intermetallic CoPd4In3 (space group P2/m) (-0.8% biaxial strain in the (001) plane) was studied in PBEsol+DMFT, where its electronic heat capacity coefficient γ equals 69.808 mJ/(mol K²). an intermetallic ScRh4(110) slab (space group I4/m) (4.3 Å film) was studied in PBEsol+DMFT, where its electronic heat capacity coefficient γ equals 28.180 mJ/(mol K²). Within PBEsol+DMFT, intermetallic PtMn7 (space group P-6m2) is found to have an electronic heat capacity coefficient γ of 33.880 mJ/(mol K²). intermetallic Co7In (space group Fm-3m) was studied in PBEsol+DMFT, where its electronic heat capacity coefficient γ equals 105.84 mJ/(mol K²). Within PBEsol+DMFT, intermetallic IrNi7 (space group Fm-3m) is found to have an electronic heat capacity coefficient γ of 84.96 mJ/(mol K²). Within PBEsol+DMFT, intermetallic Hf2Co7 (space group C2/m) is found to have an electronic heat capacity coefficient γ of 96.39 mJ/(mol K²). Within PBEsol+DMFT, CrSi (space group P21/c) is found to have an electronic heat capacity coefficient γ of 4.018 mJ/(mol K²). Within PBEsol+DMFT, cubic SrVO3 (+4.5% shear strain between [110] and [001]) is found to have an electronic heat capacity coefficient γ of 7.875 mJ/(mol K²). When SrVO3 (Pm-3m) is measured, the Sommerfeld coefficient is 8.2 mJ/(mol K²) (from about 0.5 to 20 K, by heat-pulse calorimetry, on a polycrystal). the titanium selenide TiSe (space group P-6m2) (on the lattice of TiS) was studied in PBEsol+DMFT, where its electronic heat capacity coefficient γ equals 0.864 mJ/(mol K²). Within PBEsol+DMFT, Sc3CoIn (space group P63/mmc) is found to have an electronic heat capacity coefficient γ of 13.730 mJ/(mol K²). intermetallic WV (space group Pm-3m) was studied in PBEsol+DMFT, where its electronic heat capacity coefficient γ equals 4.664 mJ/(mol K²). Ni5AlAs (space group P4/mmm) was studied in PBEsol+DMFT, where its electronic heat capacity coefficient γ equals 3.290 mJ/(mol K²). intermetallic ZrVNb2 (space group Imm2) was studied in PBEsol+DMFT, where its electronic heat capacity coefficient γ equals 34.068 mJ/(mol K²). intermetallic PdNiCu3 (space group C2/c) was studied in PBEsol+DMFT, where its electronic heat capacity coefficient γ equals 9.145 mJ/(mol K²). intermetallic NiZr (space group I4/mmm) was studied in PBEsol+DMFT, where its electronic heat capacity coefficient γ equals 6.078 mJ/(mol K²). In experiments on NiZr (CrB type, Cmcm), the Sommerfeld coefficient is 4 mJ/(mol K²). Within PBEsol+DMFT, intermetallic Zr4Ir2Co (space group R-3m) is found to have an electronic heat capacity coefficient γ of 27.496 mJ/(mol K²). Within PBEsol+DMFT, ZrMoCN (space group P31m) is found to have an electronic heat capacity coefficient γ of 5.340 mJ/(mol K²). SrCuSe2 (space group Cmcm) (+2.4% biaxial strain in the (001) plane) was studied in PBEsol+DMFT, where its electronic heat capacity coefficient γ equals 1.320 mJ/(mol K²). Within PBEsol+DMFT, intermetallic TiCo4Cu (space group F-43m) is found to have an electronic heat capacity coefficient γ of 61.86 mJ/(mol K²). the titanium nickel silicide TiNiSi (space group P63mc) was studied in PBEsol+DMFT, where its electronic heat capacity coefficient γ equals 2.565 mJ/(mol K²). MgScTi (space group P3m1) was studied in PBEsol+DMFT, where its electronic heat capacity coefficient γ equals 7.701 mJ/(mol K²). Within PBEsol+DMFT, an intermetallic Ti3Rh(001) slab (space group Cmcm) (13.1 Å film) is found to have an electronic heat capacity coefficient γ of 14.328 mJ/(mol K²). CrV2CN2 (space group Fmmm) was studied in PBEsol+DMFT, where its electronic heat capacity coefficient γ equals 19.920 mJ/(mol K²). the tungsten vanadium sulfide WVS4 (space group Cmm2) was studied in PBEsol+DMFT, where its electronic heat capacity coefficient γ equals 7.824 mJ/(mol K²).